Computed values

| Compound | Space group | Case | Functional | V/N [A^3/atom] | expt. |
|---|---|---|---|---|---|
| Sr2AsBr | R-3m, rhombohedral | - | PBEsol | 31.9 | - |
| CaRhAs | P213, cubic | - | r²SCAN | 21.5 | - |
| LuCuS2 | P3m1, trigonal | - | PBEsol | 18.7 | LuCuS2 (Pnma): volume = 20.06 Å³/atom (diffraction) |
| BaZnO2 | P3121 | -2% uniaxial strain along [1-100] | PBEsol | 16.4 | unstrained BaZnO2 (P3121): volume = 17.00 Å³/atom (diffraction) |
| ScCrFe2C | P4/mmm, tetragonal | - | LDA | 10.9 | - |
| Y2Pt3Zn | Fmmm, orthorhombic | - | r²SCAN | 20.1 | - |
| Zn3MoN4 | Pmn21 | -2% biaxial strain in the (001) plane | vdW-DF-cx | 11.9 | unstrained Zn3MoN4 (Pmn21): volume = 12.33 Å³/atom (295 K, diffraction) |
| Sc3Zn4Sn2 | C2/m, monoclinic | - | r²SCAN | 19.0 | - |
| MnCo3Ga4 | P4/mmm, tetragonal | - | r²SCAN | 12.2 | - |
| Na2Sn4O9 | P-3c1, trigonal | - | r2SCAN+rVV10 | 12.2 | - |
| Sn3Ge7Si6 | R3m | - | MACE-MPA-0 (machine-learned potential) | 24.2 | - |
| NaW2O2Cl6 | Imm2, orthorhombic | - | r2SCAN+U+rVV10 | 21.2 | - |
| HfSnPtSe6 | P312, trigonal | - | vdW-DF | 28.3 | - |
| Mg6AgAl | I4/mmm | - | r²SCAN | 20.6 | - |
| B2 CoFe | Pm-3m | +2.4% biaxial strain in the (110) plane | rev-vdW-DF2 | 11.5 | unstrained CoFe (Pm-3m): volume = 11.66 Å³/atom (diffraction) |
| Au2MoO6 | P42/mnm, tetragonal | - | r²SCAN | 12.8 | - |
| ZnMn2Se4 | Fd-3m | - | r²SCAN | 21.6 | - |
| SrLa3Mg4 | I41/amd, tetragonal | - | r²SCAN | 32.7 | - |
| Al5Ga3N4As4 | Cm | - | r2SCAN+D4 | 16.5 | - |
| Tl3NpBr6 | P21/c, monoclinic | - | r2SCAN+U | 37.4 | - |
| HfZrB4 | P6/mmm | - | TM | 9.9 | - |
| ScNi3Ge2 | P63/mmc | - | r²SCAN | 13.8 | - |
| TiMo2S5Se | P3m1 | - | r2SCAN+D3(BJ) | 18.6 | - |
| Zn2SeS | P-4m2, tetragonal | (2,2) superlattice | r²SCAN | 21.1 | - |
| HgGaSbTe | R3m, rhombohedral | - | HSE06 | 31.9 | - |
| Cs2BaSc9Hf6N18 | P-31m, trigonal | - | r²SCAN | 13.1 | - |
| ZnF2 | Fm-3m | - | PBEsol | 10.4 | ZnF2 (P42/mnm): volume = 11.55 Å³/atom (diffraction) |
| antiperovskite Sr3NSb | Pm-3m | -2% biaxial strain in the (001) plane | PBEsol | 26.2 | - |
| Sr(Bi0.25Sb0.75)2O6 | P-31m, trigonal | randomly mixed alloy | r²SCAN | 14.9 | - |
| ScInAlN3 | P3m1, trigonal | ε_[0001] = -2.4%, uniaxial | SevenNet-l3i5 (machine-learned potential) | 13.6 | - |
| Nd7O8Te2 | I4mm | - | r2SCAN+D4 | 21.3 | - |
| MnCoGa | P-3m1, trigonal | - | r²SCAN | 12.7 | - |